Calculated properties

Crystal	Space group	System	Functional	Remark	Highest optical phonon frequency at Γ [cm-1]	observed
CaLaPdZn$_2$	Imm2	+2.4% biaxial strain in (100), no Poisson relaxation	DFT (PBEsol)	without LO-TO splitting	206	-
Mg$_7$O$_{24}$Si$_8$	C2/m	-	r2SCAN meta-GGA	without LO-TO splitting	1146	-
Mg$_2$NiO$_3$	Immm	-	PBEsol+U	without LO-TO splitting	502	-
Hg$_3$MgSe$_3$Te	P3m1	-	DFT (PBEsol)	without LO-TO splitting	268	-
Ir$_2$Nb$_3$Zr$_3$	Pmm2	-	HSE06 hybrid DFT	without LO-TO splitting	280	-
HgP$_2$	Pna2$_1$	-	r2SCAN meta-GGA	without LO-TO splitting	462	-
AlLaSi$_2$	P$\bar{3}$m1	-	PET-MAD-S 1.6 (machine-learned potential)	without LO-TO splitting	375	-
Mg$_4$OSb$_2$	I4/mmm	-	r2SCAN meta-GGA	without LO-TO splitting	372	-
Al$_2$AsBi$_3$Ga$_2$	P3m1	-	r2SCAN meta-GGA	without LO-TO splitting	303	-
ZrAgSn	I4mm	-	DFT (PBEsol)	without LO-TO splitting	168	-
As$_2$Ga$_3$P	I$\bar{4}$m2	-	r2SCAN meta-GGA	without LO-TO splitting	356	-
tungsten dioxide	Fm$\bar{3}$m	biaxial ε$_∥$ = +0.5%, (001) plane	PET-MAD-S 1.6 (machine-learned potential)	without LO-TO splitting	527	-
C$_2$PSeZr$_4$	P$\bar{6}$m2	-	MACE-MPA-0 (machine-learned potential)	without LO-TO splitting	435	-
InNdNi$_4$	F$\bar{4}$3m	-	SevenNet-0 (machine-learned potential)	without LO-TO splitting	249	-
vanadium disulfide	Fmm2	-	r2SCAN+U+rVV10	without LO-TO splitting	450	VS2 (P-3m1): highest zone-centre phonon = 390 cm⁻¹ (powder, 5 K, far-infrared absorption in a CsI pellet)
K3MoF7	Cm	-	r2SCAN+U	without LO-TO splitting	540	-
Heusler GaNi$_2$Ti	Fm$\bar{3}$m	-	DFT (PBEsol)	without LO-TO splitting	256	-
MnO$_{11}$Rb$_2$U$_3$	R$\bar{3}$c	-	r2SCAN+U	without LO-TO splitting	813	-
AsCrO$_6$Sr	P312	-	r2SCAN+U	without LO-TO splitting	725	-
Ge$_2$NaO$_6$V	C2/c	-	r2SCAN+U	without LO-TO splitting	907	-
dinickel germanide	P6$_3$/mmc	-	r2SCAN meta-GGA	has imaginary modes; without LO-TO splitting	297	-
Ba$_2$CaO$_6$Se	Fm$\bar{3}$m	-	PET-OMAD-S (machine-learned potential)	without LO-TO splitting	703	-
aluminum trichloride	R$\bar{3}$	pressure: 1.5 GPa	rVV10	without LO-TO splitting	427	-
WO3	Pm-3m	+4.5% shear strain between [001] and [110]	DFT-LDA	without LO-TO splitting	633	-